First-principles data

## fcc Ca in Fm-3m, +1% biaxial strain in the (111) plane
PBEsol results
resistivity from phonons at 300 K (in the basal plane): 9.048 μΩ cm
electrons' mean free path at 300 K: 16.59 nm
measured: unstrained Ca (Fm-3m): resistivity 3.36 μΩ cm (electrical conductivity)

## tetragonal Pt2Si, -0.5% biaxial strain in the (001) plane
PBEsol results
resistivity from phonons at 300 K (in the basal plane): 4.584 μΩ cm
resistivity from phonons at 300 K (along c): 3.398 μΩ cm
electron-phonon coupling constant λ: 0.252
electrons' mean free path at 300 K: 36.08 nm
measured: Pt2Si (I4/mmm): resistivity 35.2 μΩ cm (film, 295 K, four-point probe)

## TiCd intermetallic in P4/nmm, +2% biaxial strain in the (001) plane
PBEsol results
resistivity from phonons at 300 K (in the basal plane): 27.16 μΩ cm
resistivity from phonons at 300 K (along c): 31.74 μΩ cm
electron-phonon coupling constant λ: 0.466
electrons' mean free path at 300 K: 7.260 nm

## D022 TaAl3
r2SCAN results
remark: doubtful
resistivity from phonons at 300 K (in the basal plane): 22.66 μΩ cm
resistivity from phonons at 300 K (along c): 23.74 μΩ cm
electron-phonon coupling constant λ: 0.107
electrons' mean free path at 300 K: 34.15 nm
measured: resistivity 141.9 μΩ cm

## ε-Ti2N, +3.6% biaxial strain in the (001) plane
r2SCAN results
resistivity from phonons at 300 K (in the basal plane): 59.56 μΩ cm
resistivity from phonons at 300 K (along c): 18.16 μΩ cm
electron-phonon coupling constant λ: 0.435
electrons' mean free path at 300 K: 4.363 nm

## L12 ScAl3 in Pm-3m, +1.6% biaxial strain in the (111) plane
PBEsol results
resistivity from phonons at 300 K (in the basal plane): 7.580 μΩ cm
resistivity from phonons at 300 K (along c): 7.330 μΩ cm
electron-phonon coupling constant λ: 0.225
electrons' mean free path at 300 K: 19.07 nm

## TaWSi4 in P4/mmm
PBEsol results
resistivity from phonons at 300 K (in the basal plane): 11.19 μΩ cm
resistivity from phonons at 300 K (along c): 39.73 μΩ cm
electron-phonon coupling constant λ: 0.183
electrons' mean free path at 300 K: 15.78 nm

## hafnium germanide Hf2Ge in I4/mcm, +2.4% biaxial strain in the (001) plane
PBEsol results
remark: doubtful
resistivity from phonons at 300 K (in the basal plane): 46.26 μΩ cm
resistivity from phonons at 300 K (along c): 16.41 μΩ cm
electron-phonon coupling constant λ: 0.298
electrons' mean free path at 300 K: 8.417 nm
measured: unstrained Hf2Ge (I4/mcm): resistivity 40 μΩ cm (polycrystal, 293 K, four-probe)

## TiMo2Al intermetallic in P4/mmm
r2SCAN results
resistivity from phonons at 300 K (in the basal plane): 40.40 μΩ cm
resistivity from phonons at 300 K (along c): 9.205 μΩ cm
electron-phonon coupling constant λ: 0.387
electrons' mean free path at 300 K: 6.297 nm

## tungsten hafnium carbide WHfC2 in P-6m2
r2SCAN results
resistivity from phonons at 300 K (in the basal plane): 55.20 μΩ cm
resistivity from phonons at 300 K (along c): 140.2 μΩ cm
electron-phonon coupling constant λ: 1.072
electrons' mean free path at 300 K: 1.881 nm

## tantalum phosphide TaP in P-6m2
r2SCAN results
remark: doubtful
resistivity from phonons at 300 K (in the basal plane): 28.50 μΩ cm
resistivity from phonons at 300 K (along c): 12.22 μΩ cm
electron-phonon coupling constant λ: 0.077
electrons' mean free path at 300 K: 26.57 nm
measured: TaP (I41md): resistivity 77.98 μΩ cm (single crystal, in the basal plane, 300 K, dc transport in a PPMS)

## NbWCN in P3m1
PBEsol results
remark: doubtful
resistivity from phonons at 300 K (in the basal plane): 20.67 μΩ cm
resistivity from phonons at 300 K (along c): 29.42 μΩ cm
electron-phonon coupling constant λ: 0.112
electrons' mean free path at 300 K: 20.54 nm

## β-MoB2 in R-3m
PBEsol results
resistivity from phonons at 300 K (in the basal plane): 12.78 μΩ cm
resistivity from phonons at 300 K (along c): 6.168 μΩ cm
electron-phonon coupling constant λ: 0.377
electrons' mean free path at 300 K: 9.901 nm
measured: MoB2 (hexagonal, P6/mmm): resistivity 45 μΩ cm

## Zr2HfC3 in P-3m1, on the lattice of Zr2TiC3
PBEsol results
resistivity from phonons at 300 K (in the basal plane): 11.68 μΩ cm
resistivity from phonons at 300 K (along c): 11.04 μΩ cm
electron-phonon coupling constant λ: 0.151
electrons' mean free path at 300 K: 29.45 nm

## hexagonal ReB2, +0.5% uniaxial strain along [0001]
r2SCAN results
resistivity from phonons at 300 K (in the basal plane): 12.92 μΩ cm
resistivity from phonons at 300 K (along c): 3.050 μΩ cm
electron-phonon coupling constant λ: 0.234
electrons' mean free path at 300 K: 17.24 nm

## Ti2AlN MAX phase, +2.4% biaxial strain in the (0001) plane
PBEsol results
resistivity from phonons at 300 K (in the basal plane): 18.25 μΩ cm
resistivity from phonons at 300 K (along c): 25.41 μΩ cm
electron-phonon coupling constant λ: 0.286
electrons' mean free path at 300 K: 7.836 nm
measured: unstrained Ti2AlN (MAX phase, P63/mmc): resistivity 35.002 μΩ cm (polycrystal, conductivity of a pellet); unstrained Ti2AlN (P63/mmc): resistivity 25 μΩ cm (ceramic)

## C15 ZrMo2, +2.4% biaxial strain in the (001) plane, other dimensions held
PBEsol results
resistivity from phonons at 300 K (in the basal plane): 14.66 μΩ cm
resistivity from phonons at 300 K (along c): 15.02 μΩ cm
electron-phonon coupling constant λ: 0.301
electrons' mean free path at 300 K: 8.786 nm

## rock-salt ZrC in Fm-3m, +1.5% biaxial strain in the (001) plane
PBEsol results
resistivity from phonons at 300 K (in the basal plane): 18.73 μΩ cm
resistivity from phonons at 300 K (along c): 17.07 μΩ cm
electron-phonon coupling constant λ: 0.188
electrons' mean free path at 300 K: 19.61 nm
measured: unstrained ZrC (Fm-3m): resistivity 68 μΩ cm; unstrained ZrC (fcc, Fm-3m): resistivity 63.4 μΩ cm

## NiAs-type SnCu in P63/mmc
PBEsol results
resistivity from phonons at 300 K (in the basal plane): 5.019 μΩ cm
resistivity from phonons at 300 K (along c): 6.710 μΩ cm
electron-phonon coupling constant λ: 0.322
electrons' mean free path at 300 K: 16.98 nm

## Hf2TiZrN4 in I-4m2
r2SCAN results
resistivity from phonons at 300 K (in the basal plane): 23.00 μΩ cm
resistivity from phonons at 300 K (along c): 32.35 μΩ cm
electron-phonon coupling constant λ: 1.024
electrons' mean free path at 300 K: 3.091 nm

## rock-salt LaSb in Fm-3m, -3% biaxial strain in the (001) plane, other dimensions held
PBEsol results
remark: doubtful
resistivity from phonons at 300 K (in the basal plane): 29.82 μΩ cm
resistivity from phonons at 300 K (along c): 36.08 μΩ cm
electron-phonon coupling constant λ: 0.088
electrons' mean free path at 300 K: 28.16 nm

## Ti2InC in P63/mmc, +2% biaxial strain in the (0001) plane
PBEsol results
resistivity from phonons at 300 K (in the basal plane): 9.276 μΩ cm
resistivity from phonons at 300 K (along c): 42.34 μΩ cm
electron-phonon coupling constant λ: 0.135
electrons' mean free path at 300 K: 17.96 nm
measured: unstrained Ti2InC (P63/mmc): resistivity 20 μΩ cm (300 K), resistivity 20 μΩ cm (polycrystal, 295 K)

## AlB2-type YB2, -3.6% biaxial strain in the (0001) plane
r2SCAN results
resistivity from phonons at 300 K (in the basal plane): 11.70 μΩ cm
resistivity from phonons at 300 K (along c): 15.30 μΩ cm
electron-phonon coupling constant λ: 0.446
electrons' mean free path at 300 K: 9.929 nm
measured: unstrained YB2 (P6/mmm): resistivity 39 μΩ cm (single crystal, in the basal plane, 293 K), resistivity 39 μΩ cm (300 K)

## In2Ni in I4/mcm, on the lattice of Zr2Ni
PBEsol results
resistivity from phonons at 300 K (in the basal plane): 7.371 μΩ cm
resistivity from phonons at 300 K (along c): 12.13 μΩ cm
electron-phonon coupling constant λ: 0.344
electrons' mean free path at 300 K: 12.69 nm

## AlB2-type TaB2
PBEsol results
remark: doubtful
resistivity from phonons at 300 K (in the basal plane): 9.556 μΩ cm
resistivity from phonons at 300 K (along c): 9.463 μΩ cm
electron-phonon coupling constant λ: 0.865
measured: resistivity 14 μΩ cm, resistivity 37 μΩ cm (hexagonal)

## TiRu2Al intermetallic in P4/mmm
PBEsol results
resistivity from phonons at 300 K (in the basal plane): 12.82 μΩ cm
resistivity from phonons at 300 K (along c): 7.877 μΩ cm
electron-phonon coupling constant λ: 0.287
electrons' mean free path at 300 K: 10.40 nm

## Na2Zn in I4/mcm, on the lattice of Na2Au
PBEsol results
resistivity from phonons at 300 K (in the basal plane): 18.22 μΩ cm
resistivity from phonons at 300 K (along c): 6.575 μΩ cm
electron-phonon coupling constant λ: 0.435
electrons' mean free path at 300 K: 10.56 nm

## AlB2-type NbB2 in P6/mmm, -0.5% uniaxial strain along [0001]
r2SCAN results
resistivity from phonons at 300 K (in the basal plane): 9.745 μΩ cm
resistivity from phonons at 300 K (along c): 9.433 μΩ cm
electron-phonon coupling constant λ: 0.788
electrons' mean free path at 300 K: 6.895 nm
measured: unstrained NbB2 (AlB2 type, P6/mmm): resistivity 32 μΩ cm (298 K); unstrained NbB2 (C32, hexagonal, P6/mmm): resistivity 12 μΩ cm; unstrained NbB2 (P6/mmm): electron–phonon coupling constant 0.36 (polycrystal, by McMillan's formula, McMillan formula from calorimetric Tc and Debye temperature)

## yttrium carbide Y2C in R-3m, at 3 GPa
PBEsol results
resistivity from phonons at 300 K (in the basal plane): 39.90 μΩ cm
resistivity from phonons at 300 K (along c): 86.80 μΩ cm
electron-phonon coupling constant λ: 0.294
electrons' mean free path at 300 K: 3.909 nm
measured: Y2C (R-3m) at ambient pressure: resistivity 217 μΩ cm (polycrystal, 300 K)

## In in I4/mmm, +1.5% biaxial strain in the (001) plane, other dimensions held
PBEsol results
resistivity from phonons at 300 K (in the basal plane): 9.373 μΩ cm
resistivity from phonons at 300 K (along c): 9.753 μΩ cm
electron-phonon coupling constant λ: 1.081
electrons' mean free path at 300 K: 7.962 nm
measured: unstrained In (I4/mmm): resistivity 8.33 μΩ cm (in the basal plane, 298 K), electron–phonon coupling constant 0.805 (tunnelling); unstrained In (tetragonal, I4/mmm): resistivity 8 μΩ cm (single crystal, along c, 298 K)

## TaMo in P4/nmm
PBEsol results
resistivity from phonons at 300 K (in the basal plane): 4.921 μΩ cm
resistivity from phonons at 300 K (along c): 5.671 μΩ cm
electron-phonon coupling constant λ: 0.281
electrons' mean free path at 300 K: 14.77 nm

## Ni2Ga3 intermetallic in P-3m1, +2% biaxial strain in the (0001) plane, other dimensions held
PBEsol results
resistivity from phonons at 300 K (in the basal plane): 7.684 μΩ cm
resistivity from phonons at 300 K (along c): 11.30 μΩ cm
electron-phonon coupling constant λ: 0.198
electrons' mean free path at 300 K: 16.68 nm